Calculated properties

Task: estimate the r2SCAN+rVV10 result for Fe(OH)2Cl·H2O [P1].
Answer: atomisation energy per atom 3.84 eV per atom

Q: What does DFT-PBE give for YInS2 [R-3m]?
A: The magnetic moment per atom is 0.00 μ_B/atom.

Q: What does our DFT code (r2SCAN) give for GaSb:Be (N_Be = 10^18.4 cm⁻³, T_growth = 450 °C, anion share = 0.55) (remark: in holes, at the solubility limit)?
A: The log10 of the doping limit in cm⁻³ is 20.18.

Q: What does DFT-PBEsol give for L21 TiNi2Sn (under 4 GPa) (remark: without LO-TO splitting)?
A: The highest-frequency Γ mode without LO–TO splitting is 227 cm⁻¹.

Q: What does DFT-PBE give for LaGdGe2Sn2 [Pmm2] (2/2 superlattice)?
A: The maximum spin magnetic moment on a single atom is 6.963 μB.

Q: What does r2SCAN with spin-orbit coupling give for ordered Mg0.5Cd0.5S [F-43m]?
A: The r2SCAN valence-band split-off energy is 0.055 eV, the r2SCAN spin splitting at the valence band maximum is 1 meV, the spin splitting at the bottom of the conduction band with the r2SCAN meta-GGA is 0.000 meV, the Rashba parameter at the conduction band minimum (r2SCAN) is 0.00 eV Å and the valley splitting energy at the top of the valence band with the r2SCAN meta-GGA is 0.000 meV.

Q: What does r2SCAN+rVV10 give for NaMnSb [Pnma]?
A: The mean atomic volume is 23.6 Å^3/atom.

Q: What does DFT-PBE give for La2ZnPdO6 [P21/c]?
A: The calculated electronic band gap is 1.26 eV.

Task: estimate the r2SCAN+U result for Cs2CrCl5 [P4/mmm].
Answer: density 3.05 g cm⁻³ and energy relative to competing phases 27 meV per atom

Q: What does PBE+D3(BJ) give for InAlO3 [R3m] (remark: doubtful: the cell is unstable against strain in DFT)?
A: The c11 is 149.3 GPa, the c12 is 163.2 GPa, the c13 is 64.50 GPa, the c33 is 72.48 GPa and the c44 is -3.22 GPa.

Task: estimate the DFT-r2SCAN result for Y2CCl [R-3m].
Answer: mean atomic volume 19.4 Å^3/atom

Q: What does DFT-r2SCAN give for Mg7ZrAu8 [Pm-3m]?
A: The density is 10.63 g cm⁻³, the atomisation energy per atom is 3.41 eV per atom and the DOS at EF is 0.38 per eV per atom.

Task: estimate the DFT-PBE result for ordered Hf0.5Ti0.5O2 [P21] (-1% [100] uniaxial strain).
Answer: mean atomic volume 10.7 Å^3/atom

Q: What does r2SCAN, harmonic give for Li2PbF6 [P-31m] (element: Pb)?
A: The lowest Γ-point optical phonon frequency (r2SCAN, negative if imaginary) is 136 cm⁻¹, the highest Γ-point phonon frequency without LO-TO splitting (r2SCAN) is 516 cm⁻¹, the minimum r2SCAN phonon frequency at cell-doubling zone-boundary points (negative if imaginary) is 61 cm⁻¹, the frequency of the leading phonon instability in r²SCAN (negative, 0 if no mode is unstable) is 0 cm⁻¹, the highest lattice vibrational frequency from the r2SCAN meta-GGA is 573 cm⁻¹ and the r²SCAN mean phonon frequency is 285 cm⁻¹.

As measured, unstrained Lu (hcp, P63/mmc) has a density of 9.835 g/cm³ (298 K). As measured, unstrained Lu (α, hcp, P63/mmc) has a = 3.503, c = 5.551 Å.
Task: estimate the DFT-PBEsol result for hexagonal close-packed Lu (-2% [0001] uniaxial strain).
Answer: unit cell dimension a 3.455 Å, lattice parameter c 5.241 Å, density 10.72 g cm⁻³, mean nearest-neighbour (NN) spacing 3.294 Å, shortest Lu–neighbor distance in the first coordination shell 3.294 Å and longest Lu bond length in the first coordination shell 3.455 Å

Task: estimate the r2SCAN+rVV10 result for LiOH·3H2O [Cm].
Answer: density 1.36 g cm⁻³, energy relative to competing phases 34 meV per atom and atomisation energy per atom 3.64 eV per atom

Task: estimate the DFT-r2SCAN result for Zn substituting for Al (site 1 of 7) in Al7AsSb6 [R3m] (3.57% Zn).
Answer: calculated widest band gap in the vicinity of the Fermi level 0.729 eV and calculated electronic gap between occupied and empty levels 0.000 eV

Q: What does VASP (r2SCAN) with the Fermi model give for 60 nm of Ge with 4×10¹⁹ cm⁻³ As on 1×10¹⁷ cm⁻³ Al, after 0.03 s at 800 °C?
A: The active dopant concentration at the surface is 2.93 10¹⁹ cm⁻³.

Task: estimate the r2SCAN+rVV10 result for ZrSF2 [C2/m].
Answer: heat of formation -3.11 eV per atom

Task: estimate the DFT-r2SCAN result for Li6Cu2Zn3O8 [Pmm2].
Answer: calculated smallest valence-to-conduction band separation at the same k-point 1.39 eV

Task: estimate the r2SCAN+rVV10 result for K2NiP2 [Cmcm].
Answer: density 2.77 g cm⁻³, energy relative to competing phases -31 meV per atom and atomisation energy per atom 3.35 eV per atom

Experiment gives unstrained BaF2 (Fm-3m) a volume of 19.86 Å³/atom (diffraction).
Q: What does PET-OMat-S (machine-learned potential) give for cubic BaF2 (under biaxial strain of -1% in the (111) plane)?
A: The mean atomic volume is 20.4 Å^3/atom.

Q: What does DFT-r2SCAN give for O3-NaRhO2 [R-3m]?
A: The heat of formation is -1.39 eV per atom.

Q: What does r2SCAN+rVV10 give for K2PdBrF3 [Pmc21]?
A: The mean atomic volume is 19.5 Å^3/atom.